[r2SCAN meta-GGA] MgAg3Zn4 (Immm): elastic constant (C44) = 53.9 GPa, elastic constant (C55) = 50.3 GPa, elastic constant (C66) = 53.4 GPa
[r2SCAN meta-GGA] SrRuO3 (C2/m), at 600 K: frequency below which heat is carried in 100 nm grains (50%) = 109 cm-1, frequency below which heat is carried in 100 nm grains (90%) = 420 cm-1
[r2SCAN meta-GGA] Ge33.33O66.67 glass, substitutional In on the Ge site (In(Ge)), arithmetic mean over sites (remark: the same calculation in HSE06 failed its lab check; a learned potential made the glass): transition level above valence band (0/-1) = 1.07 eV
[DFT (PBEsol)] Ru3RhPt2 (P3m1): density of states within about 0.2 eV of the Fermi level = 1.094 states/eV per atom
[r2SCAN meta-GGA] K3BaCu7S6 (C2/m): highest phonon frequency = 395 cm-1, highest longitudinal phonon frequency at gamma = 395 cm-1, mean phonon frequency = 161 cm-1, Debye temperature of the mean phonon frequency = 309 K, widest phonon gap = 51 cm-1, zero point energy = 29.9 meV/atom
[r2SCAN+rVV10] tetragonal LuPO4(110) grown on monoclinic Ga2O3(100): work of separation = 0.668 J/m², shortest distance across = 2.05 Å, interface dipole = 0.000193 eV
[HSE06 hybrid DFT] polar orthorhombic zirconium dioxide, substitutional As on the Zr site (As(Zr)): transition level above valence band (+1/-1) = 2.53 eV, transition level below conduction band (+1/-1) = 2.98 eV
[r2SCAN meta-GGA] Ba4N2HBr (R-3m), +1.5% isotropic strain within the (0001) plane: volume = 27.2 Å³ per atom
[r2SCAN meta-GGA] AlB2-type zirconium diboride, -2.4% [1-100] uniaxial strain, lateral dimensions fixed: lowest optical phonon at the zone centre (negative if imaginary) = 455.1 cm⁻¹
[r2SCAN meta-GGA] NaCa3IrO6 (R-3c): nearest neighbours (Ir–O) = 1.98 Å, nearest neighbours (Na–O) = 2.33 Å, nearest neighbours (Ca–O) = 2.37 Å
[r2SCAN meta-GGA] Y7Ir2Te2 (Imm2): shear modulus = 32.4 GPa, Young's modulus = 84.0 GPa, Poisson ratio = 0.29, density = 7.05 g/cm³, hydrostatic bulk modulus = 67.0 GPa, universal anisotropy index = 0.31
[PBEsol+DMFT] SrRuFeGe2 (F222): largest lasting moment of a d shell in the paramagnet = 1.758 μB, largest instantaneous moment of a d shell = 2.293 μB, mass enhancement of the quasiparticles = 3.411
[r2SCAN meta-GGA] Zr3Mn8Al (P3m1): formation energy = -0.16 eV per atom
[r2SCAN meta-GGA] MnPd3Pt4 (C2/m): log moment slope with log volume = 0.34, hydrostatic bulk modulus = 215 GPa
[r2SCAN+SOC] LiYS2 (R-3m), electron carriers: Seebeck coefficient at 900 K (doping 1e+18 per cm³) = -666 μV/K, Seebeck coefficient at 900 K (doping 1e+19 per cm³) = -468 μV/K, Seebeck coefficient at 900 K (doping 1e+20 per cm³) = -274 μV/K, Seebeck coefficient at 900 K (doping 1e+21 per cm³) = -108 μV/K
[r2SCAN meta-GGA] Cu3SbSe4 (P-43m): volume = 22.6 Å³ per atom [expt.: Cu3SbSe4 (I-42m): volume = 22.59 Å³/atom (diffraction)]